formula  symmetry  case  method  remark  result  measured
Zr-Ti-Ag-Hg compound Zr$_{4}$Ti$_{4}$Ag$_{3}$Hg  #107  -  SevenNet-l3i5 (machine-learned potential)  -  V/N 19.7 Å³ per atom  -
GdFeO3-type YTiO$_{3}$  -  -  r2SCAN+U  -  computed bandgap energy 1.20 eV  band gap 0.6 eV (single crystal, 4 K, absorption onset)
scandium platinum silicide ScPtSi  #62  -  r²SCAN  -  mean linear expansion coefficient α at 100 K 5.1 ppm/°C; mean linear expansion coefficient α at 200 K 7.9 ppm/°C; mean linear expansion coefficient α at 300 K 8.8 ppm/°C; mean linear expansion coefficient α at 400 K 9.1 ppm/°C; mean linear expansion coefficient α at 500 K 9.3 ppm/°C; mean linear expansion coefficient α at 700 K 9.5 ppm/°C  -
Ba$_{4}$P$_{2}$S  #227  at 300 K  r2SCAN+rVV10  -  cubic-to-harmonic force ratio in percent at classical thermal displacements 22; 100 × τ$_{4ph}$⁻¹/τ$_{total}$⁻¹ for heat-carrying modes 6; off-diagonal contribution to lattice thermal conductivity in percent 8  -
Ta$_{3}$Mo(PO$_{4}$)$_{6}$  #146  -  r2SCAN+U  -  shear modulus μ 42.6 GPa; E 104 GPa; Poisson ratio (ν) 0.22; density 4.13 g cm⁻³; K 61.4 GPa; universal elastic anisotropy index 1.4  -
lithium silver chloride LiAgCl$_{2}$  #122  -  r²SCAN  -  principal component of the electric field gradient at the chlorine site -3.35 ×10²¹ V/m²; asymmetry parameter η of the Cl EFG tensor 0.39; magnitude of e²qQ/h at the Cl site 6.62 MHz; Cl NQR frequency ν$_{NQR}$ (highest line) 3.39 MHz  -
LiCaBO3  Pbca  -  HSE  -  computed bandgap energy 7.04 eV  -
PbCdZn6Se8  P-42m  neutral Zn vacancy (site 2 of 3), 32-atom cell  HSE  doubtful: the run may have ended in a false, metastable or unconverged electronic or spin state  computed maximum bandgap in the neighbourhood of the Fermi energy 1.076 eV; computed gap between the highest occupied and lowest unoccupied levels 0.000 eV  -
WMo$_{2}$Te$_{4}$Se$_{2}$  #156  -  r2SCAN+rVV10 and r2SCAN  -  vibrational frequency with the highest IR intensity 241 1/cm; intensity of the strongest infrared line 331 km/mol; total intensity of the IR-active modes 620 km/mol; highest polar LO phonon frequency 296 1/cm  -
BaGa2H2  P-3m1  -  r²SCAN  -  principal component of the electric field gradient at the barium site 4.74 ×10²¹ V/m²; asymmetry parameter η of the Ba EFG tensor 0.00; magnitude of e²qQ/h at the Ba site 27.1 MHz; Ba NQR frequency ν$_{NQR}$ (highest line) 13.5 MHz; principal component of the electric field gradient at the gallium site 2.69 ×10²¹ V/m²; asymmetry parameter η of the Ga EFG tensor 0.00  -
barium aluminum arsenide Ba$_{3}$Al$_{3}$As$_{5}$  #167  As-on-Al antisite (As$_\text{Al}$), site 36f at 0.03 0.48 0.05, in the growth that favours it most  r2SCAN+rVV10 with HSE06 band edges  -  formation energy at the VBM for charge state +2 0.65 eV; formation energy at the VBM for charge state +1 0.81 eV; formation energy at the VBM for charge state 0 0.98 eV; formation energy at the VBM for charge state -1 2.21 eV; formation energy at the VBM for charge state -2 3.51 eV  -
lithium uranium vanadium sulfide Li$_{2}$UV$_{2}$S$_{6}$  #12  -  r²SCAN  -  normalized first moment of the occupied S 3p projected density of states about the VBM -3.13 eV  -
AgMn2SnSe4  I-42m  -  r2SCAN+rVV10  -  computed bandgap energy 0.00 eV  -
Co-Mg compound CoMg  #221  -  HISS  -  total magnetic moment per atom 0.94 Bohr magnetons per atom  -
La-In-Ga compound La$_{3}$In$_{2}$Ga$_{2}$  #12  -  r²SCAN  -  ρλ figure of merit along the worst transport axis 36.1 ×10⁻¹⁶ Ω m²; transport spin polarization P$_{t}$ 9 %  -
Y2SnTe4  C2/m  -  r2SCAN+rVV10  -  Y root mean square displacement (1D RMSD) at 0 K 0.044 Å; Sn root mean square displacement (1D RMSD) at 0 K 0.048 Å; Te root mean square displacement (1D RMSD) at 0 K 0.041 Å  -
Cs3KHg2F8  P-3m1  -  r2SCAN shifted to the HSE06 gap  -  n$_{o}$(589 nm) 1.53; refractive index along the c axis at 589 nm 1.59  -
WIr on top of AlGaAs$_{2}$ (110)  -  -  r2SCAN with HSE06 band edges  this method failed its lab check  E$_{c}$ − E$_{F}$ at the interface 0.78 eV; E$_{F}$ − E$_{v}$ at the interface 0.96 eV  -
α-hexaboron monoxide  -  electrons  HSE06 + spin-orbit coupling  -  600 K Seebeck coefficient when doped to 1e+18 carriers per cubic centimeter -440 μV/K; 600 K Seebeck coefficient when doped to 1e+19 carriers per cubic centimeter -247 μV/K; 600 K Seebeck coefficient when doped to 1e+20 carriers per cubic centimeter -89 μV/K  -
CaF2  Fm-3m  interstitial F  HSE  shallow levels aren't counted  minimum stable charge -1 e  -
FrAgF6  R-3m  -  r²SCAN  -  minimum Ag–F interatomic distance 1.89 Å; minimum Fr–F interatomic distance 3.12 Å  -
Pt-In-Ga compound PtInGa$_{2}$  #63  -  r²SCAN  -  hyperbolic bandwidth 0.00 eV; mean interband ε″ (800–2500 nm) 39  -
Ama2 Sr2SnS4(100) on F-43m SiC(110)  -  -  r2SCAN+rVV10 with HSE06 band edges  -  valence-band offset (Sr$_{2}$SnS$_{4}$ minus SiC) -0.89 eV; conduction-band offset (Sr$_{2}$SnS$_{4}$ minus SiC) 0.47 eV  -
Rb$_{3}$I$_{2}$Cl  #164  -  r2SCAN+rVV10  -  highest phonon frequency ω$_{max}$ 145 1/cm; highest LO phonon frequency at Γ 145 1/cm; mean phonon frequency 72 1/cm; T$_{D}$ derived from the average phonon frequency 139 K; max. phononic bandgap width 0 1/cm; zero-point vibrational energy (ZPVE) 13.4 meV/atom  -